At the DFT (r2SCAN) level, monoclinic Ni7Ge8 [#10] shows a L* value of 79, a CIELAB red-green coordinate a* of 0.00, a CIELAB b* of 7 and a CIELAB chroma C* of 7.
According to r²SCAN+rVV10, amorphous Ge26As15Se59 (at.%) (remark: a learned potential made the glass) has a harmonic heat capacity at 100 K of 0.218 J/(g K), a harmonic heat capacity at 150 K of 0.264 J/(g K), a harmonic heat capacity at 200 K of 0.287 J/(g K), a harmonic heat capacity at 250 K of 0.299 J/(g K), a harmonic heat capacity at 300 K of 0.307 J/(g K) and a harmonic heat capacity at 400 K of 0.314 J/(g K).
According to DFT (r2SCAN), monoclinic Na2MgZrSe4 [#10] has an E_hull of 10 meV/atom, a cohesive energy of the solid of 3.98 eV/atom and a crystal density of 4.30 g cm⁻³.
According to DFT (r2SCAN), tetragonal La2AuGa3Al4 [#115] has a wavelength of the reflectance dip of 460 nm and a minimum reflectance of the dip of 57 %.
According to r²SCAN shifted to the HSE06 gap + spin-orbit coupling, SrCaPb [Pnma] has a calculated excess of the optical onset over the energy gap of 0.28 eV, a photon energy hν at the 10 per micron onset of direct absorption of 1.24 eV, a direct absorption coefficient at 589 nm of 58 per μm and an ideal solar cell efficiency η (thickness L = 0.5 μm, direct absorption) of 10.8 %.
According to DFT (r2SCAN), tetragonal BaPd2O4 [#88] has an elastic modulus c16 of 15.3 GPa.
At the r²SCAN+rVV10 level, orthorhombic USn2Se4 [#55] shows a mean net atomic charge of U from Bader analysis of 1.95 e, a mean net atomic charge of Sn from Bader analysis of 0.92 e and a mean net atomic charge of Se from Bader analysis of -0.94 e.
At the r²SCAN+U level, MgCdMnCl6 [P42nm] shows a nearest-neighbour Mg–Cl distance of 2.50 Å, a nearest-neighbour Mn–Cl distance of 2.53 Å and a nearest-neighbour Cd–Cl distance of 2.62 Å.
At the DFT (PBEsol) level, rhombohedral SrSnS2 [#166] shows an average electron effective mass of 0.26 m0.
At the DFT (r2SCAN) level, Y8CSe3S3 [R-3m] shows a main component Vzz of the EFG tensor at C of -0.03 ×10²¹ V/m², a main component Vzz of the EFG tensor at Se of 1.90 ×10²¹ V/m², an EFG asymmetry (Se) of 0.55, a main component Vzz of the EFG tensor at S of -0.50 ×10²¹ V/m², an EFG asymmetry (S) of 0.36 and a S quadrupolar coupling magnitude of 0.845 MHz.
At the r²SCAN+rVV10 level, triclinic (C6H10N2)(ClO4)2 [#2] shows an E_hull of 717 meV/atom, a cohesive energy of the solid of 3.96 eV/atom and a crystal density of 1.93 g cm⁻³.
At the DFT (r2SCAN) level, orthorhombic Zr4PdPt [#65] shows an ε2 at 3 eV excluding the intraband (Drude) term of 14 and an ε2 at 5 eV excluding the intraband (Drude) term of 13.
At the LAK level, AlB2-type HfB2 shows a volume per atom of 10 Å³/atom. When it is measured, the volume is 9.90 Å³/atom (diffraction).
According to PET-OMat-S (machine-learned potential), Vac_Si^{0} (next to 6 Ni and 3 Pt) in monoclinic Pt3Ni5GeSi3 [#6] (24-atom cell, from the pure elements) has a ΔEf of 2.1 eV.
At the DFT (r2SCAN) level, trigonal DyTm2N3 [#164] (remark: 4f levels left out) shows an E_hull of 6 meV/atom and a crystal density of 10.74 g cm⁻³.
According to DFT (r2SCAN), trigonal Sc3NiZn2 [#164] (at 6 GPa) has a density of states within about 0.2 eV of the Fermi energy of 0.619 states/eV per atom.